AlVTe2O8 (P2_1/c) by PBE0 → average volume per atom 13.5 Å^3/atom [expt.: volume 13.05 Å³/atom (298 K, diffraction)]
Mg2HgZn2Se5 (I-4m2) by r2SCAN+rVV10 → magnitude of the Zn quadrupole coupling constant 3.90 MHz, max. NQR freq. (Zn) 1.15 MHz
TiHfCAs (P6_3mc), constrained to the TiNbCAs lattice by HSE → calculated electronic band gap 0.00 eV
BaCaNi3Ge2 (Pmma) by r²SCAN → CIE 1976 lightness 76, redness (a*) -2, CIELAB b* 4, chroma C* 4
Zr8B5AsN4 (P6_3/mmc), rich: N by r²SCAN → surface energy γ of the lowest-energy face in its most stable termination at the nitrogen-rich limit 1.65 J/m², N-rich-limit work function ϕ of the energetically favoured termination of the easiest-to-form face 5.51 eV
Rb2Re3N6H (P6_3/mcm) by r2SCAN+rVV10 → net magnetic moment μ 0.00 μ_B/atom
La2O2Se (P-3m1), O vacancy by r2SCAN with HSE06 band edges (remark: further charges may be stable) → ZPL (e⁻ capture at q = +2) 1.76 eV, reorganisation energy λ for electron capture by a centre of charge +2 0.60 eV, avg. phonon energy (e⁻ capture at q = +2) 30 meV, lower bound to the Huang-Rhys S factor for electron capture at a centre in charge state +2 19.7, classical barrier for nonradiative electron capture in the +2 charge state 0.56 eV, PL band maximum ħω_max for radiative capture of a CBM electron in charge state +2 1.16 eV
rhombohedral LaGaO3 (R-3c), La vacancy, in the growth that favours it most by r2SCAN with HSE06 band edges (remark: further charges may be stable) → formation energy (EF = Eg/2) 0.37 eV